Simulation summary

## In6S7 (P21/m), In vacancy, site 2e at 0.47 0.25 0.78, in the growth that favours it most
r2SCAN with HSE06 band edges results
formation energy for E_F in the middle of the band gap: -0.22 eV

## Ba3CaTa2O9 (P-3m1), +1.5% shear strain between [1-100] and [11-20]
HSE06+BSE results
E_b (lowest direct exciton): 0.649 eV
589 nm refractive index with excitonic contributions included: 2.186

## Rh2Zn11 (I-43m, cubic)
r²SCAN results
shear modulus of elasticity: 53.2 GPa
E-modulus: 139 GPa
negative ratio of transverse to axial strain: 0.31
density: 8.47 g/cc
inverse volume compressibility: 119 GPa
universal anisotropy factor A_U: 0.05

## Al2GeTe (I-42d, tetragonal)
r2SCAN + spin-orbit coupling results
number density of carriers of each sign without doping at 600 K: 4.1e+14 cm^-3
number density of carriers of each sign without doping at 900 K: 4.7e+16 cm^-3

## Sr2BiV3O11 (P-1), interstitial H
r2SCAN with HSE06 band edges results
FWHM at 300 K of the luminescence from hole capture by a centre of charge 0: 0.74 eV

## Fe2AlO4 spinel (Fd-3m)
r2SCAN+U results
V/N: 10.2 Å³ per atom

## Ti5O2 (C2/c, monoclinic), (331) face, terminated by Ti5O2 over Ti5O2
r²SCAN results
surface formation energy: 2.23 J/m²

## MnIr3 (I4/mmm, tetragonal)
r²SCAN results
plasma frequency: 5.25 eV
root-mean-square Fermi velocity: 4.13 ×10⁵ m/s
product of resistivity and mean free path: 8.23 ×10⁻¹⁶ Ω m²
minimum plasma frequency: 3.64 eV
Drude plasma energy (maximum over directions): 5.89 eV
best-axis ρλ: 6.74 ×10⁻¹⁶ Ω m²

## W9Si5 (I4/mcm, tetragonal)
r²SCAN results
density: 14.73 g/cc
crystal binding energy relative to isolated atoms: 6.84 eV/atom
density of states at the Fermi level: 0.677 per eV per atom

## MnCl3 (manganese trichloride) (P-1, triclinic)
r2SCAN+U+rVV10 results
CBM effective mass: 6.20 mₑ

## CsCuCoBr5 (P-1, triclinic)
r2SCAN+U+rVV10 results
average Bader volume of Cs: 36.8 Å3
average Bader volume of Cu: 12.3 Å3
average Bader volume of Co: 13.8 Å3
average Bader volume of Br: 34.4 Å3

## Ag5AuZn6 (Immm)
r²SCAN results
ε″ (interband, 0.5 eV): 39
ε″ (interband, 0.75 eV): 10
ε″ (interband, 1 eV): 4.3
ε″ (interband, 1.25 eV): 2.3
ε″ (interband, 1.5 eV): 1.4
ε″ (interband, 2 eV): 5.0

## VP2S6 (R3, rhombohedral)
rVV10 results
calculated band-gap energy: 0.00 eV

## NiAu4Zn5 (P4/mmm, tetragonal)
r²SCAN results
ε″ (interband, 0.5 eV): 61
ε″ (interband, 0.75 eV): 37
ε″ (interband, 1 eV): 16
ε″ (interband, 1.25 eV): 9.1
ε″ (interband, 1.5 eV): 8.0
ε″ (interband, 2 eV): 11

## CaY2S4 (Pnma), Tb on Ca's site, in the growth that favours it most
r2SCAN with HSE06 band edges results
remark: further charges may be stable
energy of formation for net charge +1 with the electron chemical potential at the VBM: -2.44 eV
energy of formation for net charge 0 with the electron chemical potential at the VBM: -0.01 eV

## ZrW2O8 (zirconium tungstate) (C2/m, monoclinic)
GW (G₀W₀@r2SCAN) results
calculated band-gap energy: 4.84 eV
measured: ZrW2O8 (P213): band gap 4.0 eV

## Ca2AgCu4As3 (P-4m2, tetragonal)
r2SCAN+D4 results
density of states N(E) averaged over approximately E_F ± 0.4 eV: 0.283 states/eV per atom

## Ag2CuRhF6 (P21/c, monoclinic)
r²SCAN results
Ag 4d electron count per atom (filled states): 10
occupied Ag 4d band center relative to the valence band maximum: -2.57 eV
Cu 3d electron count per atom (filled states): 9.6
occupied Cu 3d band center relative to the valence band maximum: -0.65 eV
Rh 4d electron count per atom (filled states): 7.3
occupied Rh 4d band center relative to the valence band maximum: -2.65 eV

## Ca2Nb3O8 (C2/m, monoclinic)
r²SCAN results
elastic constant C11: 213 GPa
elastic constant C12: 76.4 GPa
elastic constant C13: 87.5 GPa
elastic constant C22: 243 GPa
elastic constant C23: 115 GPa
elastic constant C33: 229 GPa

## amorphous ZnSnO3, La on Sn's site, mean over sites
HSE results
remark: this method failed its lab check; a learned potential made the glass
acceptor level (0/−1) above E_v: 0.89 eV
acceptor level (0/−1) below E_c: 1.61 eV

## Ho6Co2Ga (Immm, orthorhombic)
r²SCAN results
elastic constant C11: 101 GPa
elastic constant C12: 33.8 GPa
elastic constant C13: 43.2 GPa
elastic constant C22: 92.3 GPa
elastic constant C23: 37.8 GPa
elastic constant C33: 103 GPa

## Ba4SrO5 (I4/m), electrons
r2SCAN + spin-orbit coupling results
absolute Seebeck coefficient S(T = 300 K) at doping level N = 1e+18 cm⁻³: -520 uV/K
absolute Seebeck coefficient S(T = 300 K) at doping level N = 1e+19 cm⁻³: -323 uV/K
absolute Seebeck coefficient S(T = 300 K) at doping level N = 1e+20 cm⁻³: -143 uV/K
absolute Seebeck coefficient S(T = 300 K) at doping level N = 1e+21 cm⁻³: -35 uV/K

## Sc3As2Se (P-3m1, trigonal), +0.5% [11-20] uniaxial strain
GGA-PBEsol results
R(589 nm): 35.84 %
n(589 nm): 3.285
extinction coefficient k at 589 nm: 1.456
n(193 nm): 1.848
extinction coefficient k at 193 nm: 2.014

## Zn3BeS4 (R3m, rhombohedral)
Boltzmann equation in r2SCAN results
relative coherence contribution to the lattice thermal conductivity at 300 K (BTE, r2SCAN): 2.00 %
κ_L,max/κ_L,min at 300 K (r2SCAN, BTE): 1.15
minimum over directions of the lattice thermal conductivity κ_l at 300 K from r2SCAN Boltzmann transport: 16.82 W m-1 K-1
mean fractional phonon linewidth at T = 300 K from r²SCAN Boltzmann transport calculations: 1.20 %
directionally averaged lattice contribution to the thermal conductivity at 300 K (DFT, r2SCAN): 18.5 W m-1 K-1

## YPdSn (P-62m, hexagonal)
r²SCAN results
ε″ (interband, 0.5 eV): 16
ε″ (interband, 0.75 eV): 9.2
ε″ (interband, 1 eV): 22
ε″ (interband, 1.25 eV): 37
ε″ (interband, 1.5 eV): 34
ε″ (interband, 2 eV): 15

## TlZnPO4 (thallium zinc phosphate) (P21, monoclinic)
r²SCAN results
r2SCAN gap without SOC: 4.23 eV

## Fe2V4O13 (iron tetrapolyvanadate) (P21/c, monoclinic)
r2SCAN+U results
Fe 3d electron count per atom (filled states): 5.5
occupied Fe 3d band center relative to the valence band maximum: -5.58 eV
V 3d electron count per atom (filled states): 2.9
occupied V 3d band center relative to the valence band maximum: -3.25 eV
O 2p electron count per atom (filled states): 4.8
occupied O 2p band center relative to the valence band maximum: -2.32 eV

## Ta3W2Mo (Cmm2, orthorhombic)
GGA-PBEsol results
incompressibility: 253 GPa

## Sn2MoF8 (P-1, triclinic)
HSE results
calculated band-gap energy: 2.21 eV

## ordered MnI0.5Br1.5 (P-3m1, trigonal)
r2SCAN+U+rVV10 results
Mn 3d electron count per atom (filled states): 5.2
occupied Mn 3d band center relative to the valence band maximum: -3.66 eV
I 5p electron count per atom (filled states): 5.5
occupied I 5p band center relative to the valence band maximum: -1.84 eV
Br 4p electron count per atom (filled states): 5.6
occupied Br 4p band center relative to the valence band maximum: -2.59 eV

## Sc11Ag4Al9 (Cmmm, orthorhombic)
r²SCAN results
magnetization M: 0.00 μ_B/atom

## YRh5 contact to α-Ga2O3(0001)
r²SCAN results
energy per unit interface area: -1.07 J/m²